First-principles data

crystal	space group	system	theory	remark	result	lab value
GaPt₆Mg₅	Immm, no. 71	-	r2SCAN	-	imaginary part of the interband dielectric function at 3 eV 11; imaginary part of the interband dielectric function at 5 eV 5.5	-
Y3PdPt2In3	P-62m	-	PBEsol + spin-orbit coupling	-	electron–phonon mass-enhancement parameter λ 0.42; relative contribution of the three lowest phonon branches to λ 22 %; superconducting transition temperature 0.33 K; anisotropic T_c 0.37 K; critical temperature T_c estimated with McMillan's equation 0.38 K; T_c^AD 0.39 K	-
Fe₃TiY₂Ge₄	C222, no. 21	-	MACE-MPA-0 (machine-learned potential)	-	min. optical phonon freq. at Γ (imag. as negative) 48.65 cm^-1	-
Ag₂RuFeO₈	I4̄, no. 82	-	LDA	doubtful: it includes the strain energy of another functional's geometry	formation energy -0.88 eV/atom	-
interface between amorphous Al₀.₇Zr₀.₃O₁.₆₅ and GaN	-	-	r²SCAN with hybrid band edges	a learned potential made the glass	hole barrier height 1.457 eV	-
PtNi₄Y₂As₃	P4̄m2, no. 115	-	r2SCAN	-	ρ 8.71 g/cc	-
LaCl₂I	P2₁/m, no. 11	-	SCAN+rVV10	doubtful: it includes the strain energy of another functional's geometry	formation energy -2.58 eV/atom	-
SnPtSr	P6̄2m, no. 189	-	r2SCAN	-	ρλ product along the least favorable axis 25.5 ×10⁻¹⁶ Ω m²	-
EuFrO₂	P6₃/mmc, no. 194	-	r2SCAN	-	average Fr Bader charge 0.79 e; average Eu Bader charge 1.99 e; average O Bader charge -1.39 e	-
Ca4Al2Si2O11	C2	electrons	r²SCAN + spin-orbit coupling	-	thermoelectric power (TEP) at 900 K with doping of 1e+18 per cubic centimetre -565 uV/K; thermoelectric power (TEP) at 900 K with doping of 1e+19 per cubic centimetre -368 uV/K; thermoelectric power (TEP) at 900 K with doping of 1e+20 per cubic centimetre -188 uV/K; thermoelectric power (TEP) at 900 K with doping of 1e+21 per cubic centimetre -83 uV/K	-
wolframite-type MnMoO4	P2/c	-	r²SCAN+U	-	formation energy -2.07 eV/atom	MnMoO4 (C2/m): formation enthalpy -284.8 kcal/mol (298 K, solution calorimetry)
MnLu₂S₄ thiospinel	-	-	r²SCAN and HSE06	-	wavenumber of the most intense infrared band 190 cm^-1; integrated IR intensity (strongest peak) 1779 km/mol; total infrared intensity 2915 km/mol; highest polar longitudinal optical phonon frequency 342 cm^-1	-
Mg5Zn3O8	F222	neutral Mg vacancy (site 1 of 3), 32-atom cell	MS1	doubtful	total spin moment m_s of the cell 2 Bohr magnetons	-
YSc2S3	P-3m1	-	LDA	doubtful: it includes the strain energy of another functional's geometry	formation energy -2.18 eV/atom	-
Ba₂SnO₈H₈	P2₁/c, no. 14	-	r2SCAN	-	average Ba Bader charge 1.66 e; average Sn Bader charge 2.59 e; average O Bader charge -1.32 e; average H Bader charge 0.58 e	-
Rh₄LaSr(100)	F4̄3m, no. 216	outermost layer half a plane of Sr, subsurface 2 Rh	r2SCAN	-	mean in-plane tensile surface stress 2.0 N/m	-
Co₅Ta₄As₅	I4̄, no. 82	As-site O, on the 2c site with fractional coordinates (0, 0.5, 0.25)	HSE06	-	(+/0) defect level above the top of the valence band 0.61 eV; (+/0) defect level below the bottom of the conduction band 1.27 eV; (0/-) defect level above the top of the valence band 0.83 eV; (0/-) defect level below the bottom of the conduction band 1.06 eV; (-/2-) defect level above the top of the valence band 1.66 eV; (-/2-) defect level below the bottom of the conduction band 0.22 eV	-
ThB₆	Pm3̄m, no. 221	-	r2SCAN	-	volume 9.9 Å^3/atom	volume 9.80 Å³/atom (diffraction)
D019 Fe3Ge	P63/mmc	(10-11) surface, ending in 2 Fe over FeGe	r2SCAN	-	mean in-plane tensile surface stress 0.8 N/m	-
TiOF	P41212	-	LDA	-	electronic density of states near the Fermi level (within about 0.4 eV) 0.663 states/eV per atom; electron spin polarization in an energy window around E_F 57.00 %; highest spin magnetic moment among all atomic sites 0.972 Bohr magnetons	-
hcp Mg	P63/mmc	-	r2SCAN	-	second-order elastic constant C33 75.6 GPa; second-order elastic constant C44 22.7 GPa; second-order elastic constant C66 19.7 GPa	C33 61.7 GPa (experimental value quoted from the AIP Handbook), C44 16.67 GPa (hexagonal close-packed, single crystal, shear modulus in slip system, equal to 1/s44), C66 16.9 GPa (hexagonal, single crystal, 298 K)
NbNaS₂	P6₃/mmc, no. 194	-	r2SCAN	-	energy separation between the two highest valence bands 0.59 eV	-
CSi9	R3m	-	r2SCAN	-	formation energy 0.19 eV/atom	-
NbVW	Imma	-	r2SCAN	-	volume 16.2 Å^3/atom	-